Calculated properties

Q: What does DFT-PBEsol give for AlLiSe₂ [P3̄m1]?
A: The mean atomic volume is 18 Å^3/atom.

Task: estimate the DFT (LDA) result for SnSSe [P6₃mc] ((0001)-plane biaxial strain: +1%).
Answer: mean atomic volume 24 Å^3/atom

Task: estimate the DFT-r2SCAN result for NiAgCu12Ge2 [Imm2] (-1.2% biaxial strain in the (001) plane).
Answer: mean atomic volume 12 Å^3/atom

Task: estimate the DFT (LDA) result for SnNiPt₂ [P4/mmm].
Answer: mean atomic volume 15 Å^3/atom

Task: estimate the DFT-r2SCAN result for NaTm(CO3)2 [C2/c].
Answer: mean atomic volume 12 Å^3/atom

Task: estimate the DFT-PBEsol result for Ca₂SiO₄ [P2₁/m].
Answer: mean atomic volume 13 Å^3/atom
Experiment gives Ca2SiO4 (P21/c) a volume of 12.37 Å³/atom (diffraction).

Q: What does r²SCAN+rVV10 give for C₁₂H₁₄N₂O₂S₄ [P2₁/c]?
A: The mean atomic volume is 11 Å^3/atom.
In experiments on C12H14N2O2S4 (P21/c), the volume is 11.36 Å³/atom (296 K, diffraction).

Task: estimate the DFT-r2SCAN result for V₅Sb₄ [I4/m].
Answer: mean atomic volume 20 Å^3/atom